Calculations on As2CaCrCu (I-4m2, tetragonal) with r²SCAN yield a magnitude of e²qQ/h at the Cr site of 7.88 MHz, a position of the highest-frequency peak in the chromium NQR spectrum of 3.94 MHz, a copper electric field gradient (Vzz) of 2.24 ×10²¹ V/m², an EFG asymmetry parameter η at the Cu site of 0.00, a magnitude of e²qQ/h at the Cu site of 11.9 MHz and a position of the highest-frequency peak in the copper NQR spectrum of 5.96 MHz. Calculations on K5LiIn2NHS5 (P-1) with derived from HSE06, and from the study of self-trapping (r2SCAN+rVV10, with the carrier's self-interaction removed), with any spin-orbit correction yield a computed band gap (including any spin-orbit correction) minus the self-trapped hole level depth of 1.71 eV. Calculations on beta-tridymite O2Si with r²SCAN yield an energy separation between the two highest valence bands of 0.00 eV. With r²SCAN, we obtain for a tin substitutional on gallium (5-fold site) in Ga2O3 (R3m, rhombohedral) (substituted fraction x = 1/14) (remark: doubtful: two programs disagree under PBEsol) a substitutional energy of 3.26 eV. Calculations on TiN(111) contact to 4H-SiC(0001) with interstitial Cl at the interface (sheet concentration of 3.05×10¹⁴ atoms/cm²) with r²SCAN (remark: the contact is strongly strained; a lone dopant may differ; an idealized interface; this method failed its lab check on Si and Ge) yield an energy change on moving the dopant from bulk 4H-SiC to the interface of -1.81 eV, an impurity segregation energy (interface minus bulk TiN) of -0.79 eV and an E_seg(from bulk 4H-SiC) − E_seg(from bulk TiN) of -1.02 eV. With r²SCAN, we obtain for AsCuO6Rh (P-31c, trigonal) a vibrational contribution to the free energy at 50 K of 73 meV/atom, a vibrational contribution to the free energy at 100 K of 72 meV/atom, a vibrational contribution to the free energy at 200 K of 65 meV/atom, a vibrational contribution to the free energy at 298 K of 51 meV/atom, a vibrational contribution to the free energy at 600 K of -26 meV/atom and a vibrational contribution to the free energy at 1000 K of -182 meV/atom. With r²SCAN, we obtain for BaLaTcN4 (P21/m) an electron effective mass mn* (density of states) of 2.5 m_e, a 300 K effective density of conduction-band states NC of 9.6e+19 per cm³, an energy difference between the first and second conduction bands of 0.33 eV, an effective mass of a hole (m*h) of 6.5 m_e, a valence band DOS mass of 7.6 m_e and a VB effective density of states at 300 K of 5.2e+20 per cm³. Calculations on As3La8PtTe4 (R-3m, rhombohedral) with r2SCAN+rVV10 yield a 5d-projected electron count per La site in the occupied bands of 2.0, a 4f-projected electron count per La site in the occupied bands of 0.2, a La 4f-band center vs. EF (occupied states) of -2.34 eV, a 5d-projected electron count per Pt site in the occupied bands of 8.9, a Pt 5d-band center vs. EF (occupied states) of -3.61 eV and a 4s-projected electron count per As site in the occupied bands of 1.5. Calculations on Ag2Al4CuIr (P3m1, trigonal) (+1.6% axial strain along [11-20] at fixed cross-section) with vdW-DF-cx yield a DOS near EF (about ±0.2 eV) of 0.241 states/eV per atom. With GGA-PBEsol, we obtain for a (001) film of NiAu2Zn2 (about 11 Å thick (on the ordered crystal's own axes), with Cu for the outermost Zn) a nearest-neighbor distance averaged over all atoms of 2.513 Å, a thickness t measured between outermost atomic centres of 8.522 Å and a distance from a substituted site to the nearest host atom in the film of 2.437 Å. Calculations on FeO12V5 (P1, triclinic) with r2SCAN+U shifted to the HSE06 gap yield a refractive index for 589 nm light polarised at an angle of 32° to the b-axis of 1.68, a n(589 nm) at 37° from c of 1.94 and a refractive index at 589 nm nearly parallel to a* of 1.98. Calculations on VMoRuPt (Pmmm) with r²SCAN yield a maximum ρλ over the transport axes of 7.22 ×10⁻¹⁶ Ω m². In the lab, Co2SnTi (Fm-3m) shows a formation enthalpy of -154 kJ/mol, or -0.398 eV/atom (powder, 298 K, high-temperature direct synthesis calorimetry). With LDA, we obtain for Heusler Co2SnTi (Fm-3m, cubic) (remark: doubtful: it includes the strain energy of another functional's geometry) an E_f of -0.39 eV per atom. With GGA-PBEsol, we obtain for Sr2IrAgC (P4/mmm) a lowest zone-centre optic mode frequency (negative when imaginary) of 15.92 cm^-1. With r²SCAN, we obtain for LaPt5Sn2 (Immm, orthorhombic) a density of states at the Fermi energy including spin-orbit interaction of 0.59 per eV per atom. With r2SCAN+rVV10, we obtain for hexagonal TaB2(0001)/tetragonal AlGaAs2(112) [zincblende (110)] (remark: this method failed a lab check: work of separation) a work of separation W_sep of 2.88 J/m². Calculations on AuNi2Pt3 (P4/mmm, tetragonal) with r²SCAN yield a maximum ρλ over the transport axes of 10.2 ×10⁻¹⁶ Ω m² and a current spin polarisation P of 41 %. Calculations on electrons in C4H6AgN3O3S (P-1) with r2SCAN + SOC yield a thermopower S with 1e+18 carriers/cm³ at 900 K of -703 μV/K, a thermopower S with 1e+19 carriers/cm³ at 900 K of -505 μV/K, a thermopower S with 1e+20 carriers/cm³ at 900 K of -306 μV/K and a thermopower S with 1e+21 carriers/cm³ at 900 K of -106 μV/K. Calculations on Ag4YZn2 (I4/mmm, tetragonal) with r²SCAN yield a density of states at the Fermi energy of 0.48 per eV per atom. Calculations on AuCsIn3Tl (P4/mmm, tetragonal) with r2SCAN+rVV10 yield a cell volume per atom of 30.1 A^3/atom. With r²SCAN, we obtain for Co5Ge (Cmmm, orthorhombic) a magnetic moment per atom of 1.42 Bohr magnetons per atom. With r²SCAN, we obtain for H6PdSr2 (I4/mmm, tetragonal) a modulus of rigidity (G) of 39.4 GPa, a Young's modulus of elasticity of 96.4 GPa, a Poisson ratio (ν) of 0.23, a ρ_calc of 4.58 g/cm3, a bulk modulus of elasticity of 57.9 GPa and an elastic anisotropy index Aᵁ of 0.11. With r2SCAN+rVV10, we obtain for Na3MnNp2Te6 (C2/m) a spontaneous magnetization of 0.38 T and a P(EF) of 100 %. Calculations on EuPSe3 (P21/c) (at 600 K) with r2SCAN+rVV10 yield a phonon frequency at 50% of cumulative κ_lat (grain size 100 nm) of 30 cm^-1 and a phonon frequency at 90% of cumulative κ_lat (grain size 100 nm) of 75 cm^-1.